Simulation summary

r2SCAN+rVV10 gives a-Nb0.27Te0.73O2.13 (remark: a learned potential made the glass) a vibrational entropy at 300 K of 2.73 k_B per atom and an energy of zero-point motion of 64.5 meV atom⁻¹. r2SCAN meta-GGA gives CuGa (space group #12) a hull distance of 54 meV atom⁻¹, a cohesive energy of 3.43 eV/atom, a density of states at the Fermi level of 0.20 per eV per atom, a Sommerfeld constant without mass enhancement of 0.96 mJ/(mol K²) and a density ρ of 7.90 g/cc. r2SCAN+rVV10 gives amorphous Sb18Se51Te31 (remark: a learned potential made the glass) a vibrational entropy at 300 K of 5.69 k_B per atom and an energy of zero-point motion of 20.1 meV atom⁻¹. r2SCAN meta-GGA gives Mo2CoRh (space group #47) a hull distance of 81 meV atom⁻¹, a cohesive energy of 5.37 eV/atom, a density of states at the Fermi level of 0.52 per eV per atom, a Sommerfeld constant without mass enhancement of 4.92 mJ/(mol K²) and a density ρ of 10.62 g/cc. r2SCAN meta-GGA gives La2Ni4ZnAs3 (space group P-4m2) a hull distance of 46 meV atom⁻¹, a cohesive energy of 4.50 eV/atom, a density of states at the Fermi level of 0.56 per eV per atom, a Sommerfeld constant without mass enhancement of 13.1 mJ/(mol K²) and a density ρ of 7.92 g/cc. r2SCAN meta-GGA predicts that CaLa4Mg5 (space group #123) has a hull distance of 7 meV atom⁻¹, a cohesive energy of 2.75 eV/atom, a density of states at the Fermi level of 0.81 per eV per atom, a Sommerfeld constant without mass enhancement of 19.0 mJ/(mol K²) and a density ρ of 3.77 g/cc. r2SCAN+rVV10 predicts that Ag2Ga2Te3Se (space group #5) has a vib. entropy (50 K) of 71.2 J/(mol K), a vib. entropy (100 K) of 156.0 J/(mol K), a vib. entropy (200 K) of 274.4 J/(mol K), a vib. entropy (298 K) of 349.6 J/(mol K), a vib. entropy (600 K) of 486.4 J/(mol K) and a vib. entropy (1000 K) of 588.0 J/(mol K). PBEsol+DMFT gives Co2AgAl (space group #187) a Sommerfeld coefficient γ of 21.404 mJ/(mol K²). PBEsol+DMFT gives Fe3Al2 (space group Fdd2) a Sommerfeld coefficient γ of 61.65 mJ/(mol K²). r2SCAN+rVV10 predicts that AgAuTeSe3 (space group #11) has a hull distance of 36 meV atom⁻¹, a cohesive energy of 3.00 eV/atom, a density of states at the Fermi level of 0.02 per eV per atom, a Sommerfeld constant without mass enhancement of 0.30 mJ/(mol K²), a density ρ of 7.43 g/cc and a spin-orbit-corrected formation energy per atom of -0.065 eV/atom. r2SCAN meta-GGA predicts that Na3Ca(BO3)2 (space group P-3m1) has a hull distance of 82 meV atom⁻¹, a cohesive energy of 5.24 eV/atom, a density of states at the Fermi level of 0.32 per eV per atom, a Sommerfeld constant without mass enhancement of 9.0 mJ/(mol K²) and a density ρ of 2.45 g/cc. PBEsol+DMFT predicts that Ti3C2N (space group #71) has a Sommerfeld coefficient γ of 3.888 mJ/(mol K²). r2SCAN meta-GGA gives Na3Li3Sc2F12 (space group #230) a constant-volume heat capacity (Cv, 50 K) of 76 J/(mol K), a constant-volume heat capacity (Cv, 100 K) of 204 J/(mol K), a constant-volume heat capacity (Cv, 200 K) of 350 J/(mol K), a constant-volume heat capacity (Cv, 298 K) of 416 J/(mol K), a constant-volume heat capacity (Cv, 600 K) of 474 J/(mol K) and a constant-volume heat capacity (Cv, 1000 K) of 490 J/(mol K). r2SCAN meta-GGA predicts that Sc9Ga3O2 (space group P-3m1) has a hull distance of 23 meV atom⁻¹, a cohesive energy of 4.87 eV/atom, a density of states at the Fermi level of 0.51 per eV per atom, a Sommerfeld constant without mass enhancement of 16.9 mJ/(mol K²) and a density ρ of 4.31 g/cc. r2SCAN meta-GGA predicts that MnPd2Te2 (space group #72) has a hull distance of 146 meV atom⁻¹, a cohesive energy of 3.53 eV/atom, a density of states at the Fermi level of 0.37 per eV per atom, a Sommerfeld constant without mass enhancement of 4.35 mJ/(mol K²), a density ρ of 8.38 g/cc and a spin-orbit-corrected formation energy per atom of -0.320 eV/atom. PBEsol+DMFT gives Mo3VSe3Te5 (space group #156) a Sommerfeld coefficient γ of 22.25 mJ/(mol K²). r2SCAN meta-GGA predicts that Sc2HfRh (space group Cmcm) has a hull distance of 73 meV atom⁻¹, a cohesive energy of 5.44 eV/atom, a density of states at the Fermi level of 0.88 per eV per atom, a Sommerfeld constant without mass enhancement of 8.32 mJ/(mol K²), a density ρ of 7.42 g/cc and a spin-orbit-corrected formation energy per atom of -0.481 eV/atom. r2SCAN+rVV10 predicts that 2H-SnS2 (space group #164) has a constant-volume heat capacity (Cv, 50 K) of 15.3 J/(mol K), a constant-volume heat capacity (Cv, 100 K) of 37.5 J/(mol K), a constant-volume heat capacity (Cv, 200 K) of 60.6 J/(mol K), a constant-volume heat capacity (Cv, 298 K) of 67.8 J/(mol K), a constant-volume heat capacity (Cv, 600 K) of 72.9 J/(mol K) and a constant-volume heat capacity (Cv, 1000 K) of 74.1 J/(mol K). Experimentally, it has a heat capacity of 70.11 J/(mol K) (298.15 K, evaluated compilation). r2SCAN, harmonic predicts that blue gold (AuIn2) has a harmonic vibrational entropy at 298 K from r2SCAN of 141.3 J/(mol K), a r2SCAN frequency of the highest-lying Γ phonon before the LO-TO correction of 119 1/cm, a frequency of the most unstable phonon mode from r2SCAN (negative, or 0 if all modes are stable) of 0 1/cm, a lowest optical phonon frequency ω_opt(Γ) in r2SCAN (< 0 if imaginary) of 115 1/cm, a ⟨ω_ph⟩ (r2SCAN) of 95 1/cm and a zero-point energy (r2SCAN) of 17.6 meV atom⁻¹. r2SCAN+U predicts that MgMnAsO6 (space group #163) has a hull distance of 100 meV atom⁻¹, a density of states at the Fermi level of 0.37 per eV per atom, a Sommerfeld constant without mass enhancement of 7.74 mJ/(mol K²) and a density ρ of 4.66 g/cc. r2SCAN+rVV10 predicts that a-Ge0.22Sb0.43Te0.35 (remark: a learned potential made the glass) has a vibrational entropy at 300 K of 5.65 k_B per atom and an energy of zero-point motion of 19.7 meV atom⁻¹. r2SCAN meta-GGA gives HfPd5Si (space group #123) a constant-volume heat capacity (Cv, 50 K) of 48.3 J/(mol K), a constant-volume heat capacity (Cv, 100 K) of 110.6 J/(mol K), a constant-volume heat capacity (Cv, 200 K) of 152.6 J/(mol K), a constant-volume heat capacity (Cv, 298 K) of 163.8 J/(mol K), a constant-volume heat capacity (Cv, 600 K) of 171.5 J/(mol K) and a constant-volume heat capacity (Cv, 1000 K) of 173.6 J/(mol K). r2SCAN meta-GGA predicts that MgPd2Sb (space group Fm-3m) has a hull distance of 31 meV atom⁻¹, a cohesive energy of 3.71 eV/atom, a density of states at the Fermi level of 0.30 per eV per atom, a Sommerfeld constant without mass enhancement of 2.80 mJ/(mol K²), a density ρ of 8.72 g/cc and a spin-orbit-corrected formation energy per atom of -0.584 eV/atom. r2SCAN meta-GGA predicts that Ni15RhGe4 (space group P4/mmm) has a hull distance of 38 meV atom⁻¹, a cohesive energy of 4.71 eV/atom, a density of states at the Fermi level of 0.68 per eV per atom, a Sommerfeld constant without mass enhancement of 32.2 mJ/(mol K²) and a density ρ of 9.49 g/cc.